{"formula": "CaNpF6", "sg": "Fm-3m", "xc": "r2SCAN+U", "average volume per atom [Å³/atom]": 21.7}
{"formula": "BaGa2GeO6", "sg": "R-3", "xc": "DD-r2SCANH", "theoretical direct band gap [eV]": 6.756}
{"formula": "Tl2ZrBr2Cl4", "sg": "C2/m", "xc": "r2SCAN+rVV10", "density-of-states mass of conduction electrons [m0]": 3.6, "electron effective density of states (Nc) at 300 K [cm⁻³]": 1.7e+20, "ΔE to next CB [eV]": 0.00, "mh* [m0]": 1.7, "m*_DOS,h [m0]": 3.8, "effective DOS Nv (T = 300 K) [cm⁻³]": 1.9e+20}
{"formula": "Ba3Hf2ZrO9", "sg": "P-3m1", "xc": "GGA-PBEsol", "elastic stiffness coefficient c33 [GPa]": 287.2, "elastic stiffness coefficient c44 [GPa]": 114.5, "VRH Poisson's ratio": 0.244, "polycrystalline longitudinal elastic wave velocity vl [km s⁻¹]": 6.296, "aggregate shear-wave velocity VS [km s⁻¹]": 3.663, "Debye characteristic temperature from elastic data [K]": 496.7}
{"formula": "(10-13)-oriented V2Ru3Be surface", "sg": "P-3m1", "xc": "r²SCAN", "work function Φ [eV]": 4.80}
{"formula": "a-La0.6Al0.4O1.5/GaN interface", "xc": "r2SCAN with hybrid band edges", "remark": "a learned potential made the glass", "hole injection barrier [eV]": 1.02}
{"formula": "Sc2Mg5Zr", "sg": "Amm2", "xc": "r²SCAN", "Sc 3d orbital occupancy per atom": 2.1, "normalized first moment of the occupied Sc 3d projected density of states about EF [eV]": -0.97, "Zr 4d orbital occupancy per atom": 3.7, "normalized first moment of the occupied Zr 4d projected density of states about EF [eV]": -1.04}
{"formula": "HfO2 (hafnium oxide)", "sg": "Pca21", "case": "O vacancy neighboring a H interstitial (V_O–H_i)", "xc": "PBE0", "remark": "the atom fills the vacancy", "charge-state transition level (+3/+1) referenced to the VBM [eV]": 2.77, "charge-state transition level (+1/−1) referenced to the VBM [eV]": 5.44}
{"formula": "CaZrPb2O6", "sg": "F-43m", "xc": "HSE06+BSE", "median ħω of optical transitions [eV]": 6.317}
{"formula": "FrKF2", "sg": "R-3m", "case": "-3.6% (0001) biaxial strain, out-of-plane dimension fixed", "xc": "r²SCAN", "E(ε) − E(0) [meV/atom]": 13.74, "⟨σ∥⟩ (tension positive) [GPa]": -2.832}
{"formula": "CsYTe4", "sg": "P4/nbm", "case": "(110) surface", "xc": "r2SCAN+rVV10", "surface formation energy [J m⁻²]": 0.44}
{"formula": "FeH2P2O7", "sg": "C2/c", "xc": "r2SCAN+U", "rms vibrational amplitude of iron along a single axis at T = 0 K [angstrom]": 0.044, "rms vibrational amplitude of hydrogen along a single axis at T = 0 K [angstrom]": 0.123, "rms vibrational amplitude of phosphorus along a single axis at T = 0 K [angstrom]": 0.042, "rms vibrational amplitude of oxygen along a single axis at T = 0 K [angstrom]": 0.061}
{"formula": "C15H12N2O6", "sg": "P-1", "xc": "r2SCAN+rVV10 shifted to the HSE06 gap", "zero-frequency electronic refractive index": 1.76, "clamped-ion dielectric permittivity ε(∞)": 3.10, "refractive index n (λ = 589 nm)": 1.80, "static electronic birefringence": 0.243, "optical anisotropy Δn (589 nm)": 0.270, "Abbe value": 23}
{"formula": "CdAl2SeTe3", "sg": "P1", "xc": "GGA-PBEsol", "lowest zone-centre optic mode frequency (negative when imaginary) [cm⁻¹]": 51.69}
{"formula": "ordered BaPt3As0.5P0.5", "sg": "R-3m", "xc": "r²SCAN", "ρλ figure of merit along the worst transport axis [×10⁻¹⁶ Ω m²]": 41.8}
{"formula": "melt-quenched amorphous Si40N40O20", "case": "N vacancy (V_N), mean value for the sites sampled", "xc": "HSE06", "remark": "this method missed its lab check in oxides; a learned potential made the glass; only 2 of 12 sites gave a value", "vertical level position in the gap measured from EV, charge change +1 to +2 [eV]": -1.65, "Ec − E_vert(+1→+2) [eV]": 6.12}
{"formula": "SbF3", "sg": "P212121", "xc": "HSE06", "theoretical band gap Eg [eV]": 6.06, "expt.": "SbF3 (Ama2): optical gap = 4.3 eV (UV-vis-NIR absorption edge)"}
{"formula": "Ta3S2", "sg": "I4/mmm", "xc": "r2SCAN+rVV10", "Ta 5d partial density of states at the Fermi level per eV per Ta atom": 0.48, "S 3p partial density of states at the Fermi level per eV per S atom": 0.094}
{"formula": "Au4InSn12", "sg": "Im-3", "xc": "r²SCAN", "real part ε1 of the complex permittivity for 633 nm light": -15, "Im(ε) at 633 nm": 34}
{"formula": "Ba6Te5S", "sg": "C2/m", "xc": "r2SCAN+rVV10", "rms vibrational amplitude of barium along a single axis at T = 298 K [angstrom]": 0.115, "rms vibrational amplitude of tellurium along a single axis at T = 298 K [angstrom]": 0.114, "rms vibrational amplitude of sulfur along a single axis at T = 298 K [angstrom]": 0.121}
{"formula": "SnS(100)/ScAlN2(100) [wurtzite (11-20)] interface", "xc": "r2SCAN+rVV10 with HSE06 band edges", "valence band lineup (SnS measured from ScAlN2) [eV]": 1.11, "conduction band lineup (SnS measured from ScAlN2) [eV]": -1.87}
{"formula": "CsPbYO3", "sg": "P21/m", "xc": "r2SCAN+rVV10", "energy above the hull (EAH) [meV/atom]": 50, "E_coh [eV per atom]": 5.21, "crystallographic density Dx [g/cm^3]": 6.71, "DFT+SOC formation energy [eV per atom]": -2.385}
{"formula": "WF5 (tungsten pentafluoride)", "sg": "C2/c", "xc": "r2SCAN+U+rVV10", "energy above the hull (EAH) [meV/atom]": 56, "crystallographic density Dx [g/cm^3]": 5.88}
{"formula": "MgFePt6", "sg": "P4/mmm", "xc": "r²SCAN", "d ln M/d ln V": 0.78, "K [GPa]": 225}